vdW-DF2 predicts that monoclinic C2H4N2S2 [P2_1/c] (at 3 GPa) has an average volume per atom of 11.3 Å³ per atom.
r2SCAN+rVV10 with HSE06 band edges predicts that a hexagonal MoSe2 (0001)/tetragonal Cu2HgSiTe4 (110) heterostructure has a valence-band offset (MoSe2 minus Cu2HgSiTe4) of -0.583 eV and a conduction-band offset (MoSe2 minus Cu2HgSiTe4) of 0.125 eV.
r²SCAN gives trigonal Nd2O2S [P-3m1] (at 300 K) a median phonon MFP for thermal transport of 74 nm, a v_median of heat-carrying phonons of 2.7 km s⁻¹ and a thermal-conductivity-weighted median phonon lifetime of 25 ps.
r²SCAN predicts that monoclinic Cr3Sc2Si4 [P2_1/c] has a plasma energy of 1.26 eV, an rms band velocity at the Fermi level of 2.16 ×10⁵ m/s, a ρλ of 73.6 ×10⁻¹⁶ Ω m², a minimum plasma energy ħω_p of 1.15 eV, a maximum Drude plasma frequency of 1.33 eV and a resistivity scaling figure of merit ρλ for the best axis of 66.1 ×10⁻¹⁶ Ω m².
r²SCAN predicts that LaHfN2 [R-3m] has a fraction of incident sunlight absorbed by an opaque specimen of 47 %, a VLT (10 nm film) of 78 %, an energy width ΔE of the hyperbolic window of 0.00 eV and an absorptive part ε2 of the interband dielectric function averaged from 800 to 2500 nm of 11.
r²SCAN gives monoclinic Al2MgTeS6 [C2/c] a bulk/shear modulus ratio of 1.96, a longitudinal speed of sound of 5.45 km s⁻¹, a sound velocity vT (shear mode) of 3.00 km s⁻¹, a vm of 3.35 km s⁻¹, a Debye temp. of 358 K and a minimum lattice thermal conductivity κ_min of 0.82 W m-1 K-1.
HSE06 predicts that orthorhombic AlGaPSb [Pmc2_1] (remark: without LO-TO splitting) has a highest optical phonon frequency at Γ of 435 cm⁻¹.
r²SCAN gives hexagonal MnZr3Sc3Te2 [P-62m] a magnitude of e²qQ/h at the Zr site of 13.2 MHz, a highest NQR transition frequency for Zr of 3.73 MHz, an electric field gradient Vzz at Mn of -1.23 ×10²¹ V/m², a Mn-site field-gradient asymmetry parameter of 0.00, a magnitude of e²qQ/h at the Mn site of 9.85 MHz and a highest NQR transition frequency for Mn of 2.96 MHz.
r²SCAN predicts that monoclinic Sc6Si2Te3Se [C2/m] has an average Bader volume per Sc atom of 11.9 Å3, an average Bader volume per Si atom of 31.7 Å3, an average Bader volume per Te atom of 36.9 Å3 and an average Bader volume per Se atom of 30.4 Å3.
r²SCAN predicts that Mg2Zn2SSe3 [P3m1] (+2% uniaxial strain along [11-20], other dimensions held) (remark: without LO-TO splitting) has a highest optical phonon frequency at Γ of 364 cm⁻¹.
r2SCAN+rVV10 predicts that orthorhombic Sm2BaTe4 [Pnma] has a formation energy of -1.85 eV atom⁻¹.
r²SCAN gives LaMg4Cu2 [Cmmm] a formation energy of -0.10 eV atom⁻¹.
r²SCAN predicts that orthorhombic CuMg14Ca [Amm2] has an average Bader volume per Ca atom of 15.5 Å3, an average Bader volume per Mg atom of 21.1 Å3 and an average Bader volume per Cu atom of 43.3 Å3.
HSE06 predicts that PdNiInSn [P4mm] has a mean density of states in a window of roughly ±0.2 eV centred on EF of 0.267 states/eV per atom and an avg. Fermi velocity vF of 9.033 10⁵ m/s.
LDA gives famatinite Cu3SbS4 an average volume per atom of 18.6 Å³ per atom. Measurements on it find a volume of 19.55 Å³/atom (diffraction).
r2SCAN+U+rVV10 shifted to the HSE06 gap gives trigonal CrCdCsCl6 [P312] a long-wavelength refractive index of 1.72, an electronic dielectric constant of 2.94, an optical constant n at 589 nm of 1.75, a long-wavelength refractive-index anisotropy of 0.015, a birefringence at 589 nm of 0.018 and an Abbe number Vd of 29.
HSE06 predicts that InSb4Se7 [P-3m1] has a mean density of states in a window of roughly ±0.4 eV centred on EF of 0.219 states/eV per atom.
r²SCAN gives YCu6O8Br [Fm-3m] an ε′(633 nm) of 3.2 and an optical dielectric constant (imaginary part, 633 nm) of 6.2.
HSE06 predicts that cubic TiO2 [Pa-3] (on the lattice of GeO2) has a calculated electronic band gap of 3.04 eV. In experiments on unstrained TiO2 (anatase, I41/amd), the band gap is 3.2 eV.
optB88-vdW predicts that Pb4SeS2Te [Pmmm] (remark: doubtful: the gap is so narrow that the bands may be inverted) has a reciprocal of the direction-averaged inverse hole effective mass of 0.116 mₑ.
r²SCAN gives monoclinic GaRh2Mg8 [C2/m] a reflectance at 450 nm of 64 %, a reflectance at 550 nm of 67 %, a reflectance at 633 nm of 66 % and a reflectance at 650 nm of 66 %.
r²SCAN predicts that Cs4IrO4 [C2/m] has a volumetric mass density of 5.85 g/cc, an E_hull (compound itself excluded from the hull) of -72 meV atom⁻¹ and a cohesion energy of 3.70 eV atom⁻¹.
r²SCAN gives the monoclinic MgSrP3O2N5(10-2) surface [P2_1/c] (PN termination above O, from the bulk band edges) a surface electron affinity (EA) of 0.89 eV.
r²SCAN gives the hexagonal GaZn3YBaO7(11-20) surface [P6_3mc] (half a layer of Zn2O4 termination above BaYZnGaO3, from the bulk band edges) a surface IP of 6.16 eV.
rVV10 predicts that monoclinic C6H6IN [P2_1/m] has a calculated lowest direct band-gap energy E_dir of 3.414 eV.
r²SCAN gives trigonal GaBiTeO6 [P312] an electron effective mass of 0.55 mₑ.
r²SCAN predicts that BeTiGeO5 [Pnma] (remark: without LO-TO splitting) has a highest optical phonon frequency at Γ of 1112 cm⁻¹.
r2SCAN+U predicts that tetragonal FeCdCaF6 [P4_2nm] has a formation energy of -3.05 eV atom⁻¹.
r2SCAN+U gives NiGaO3 [P-1] (remark: Some of its fitted couplings may be false, so none of these values can be relied on) an average nickel spin moment with its induced spin polarisation included of 1 μB.
r²SCAN gives O_N–Fe_Ga in wurtzite GaN [P6_3mc] a complex binding energy (positive if bound) for (Fe_Ga-O_N)¹⁺ formed from Fe_Ga⁰ + O_N¹⁺ of 0.09 eV and a complex binding energy (positive if bound) for (Fe_Ga-O_N)⁰ formed from Fe_Ga¹⁻ + O_N¹⁺ of 0.89 eV.
PET-OMat-S (machine-learned potential) gives monoclinic LiNaClI [Cc] an energy relative to the composition-weighted average of Li2ClI and Na2ClI in their I-42d forms of -2.953 meV atom⁻¹.
r2SCAN+rVV10 with HSE06 band edges predicts that the V_S defect in orthorhombic NbAg3Se2S2 [Cmm2] has an unpaired-electron count n_unp at a net charge of 0 of 0.00 and an unpaired-electron count n_unp at a net charge of -1 of 1.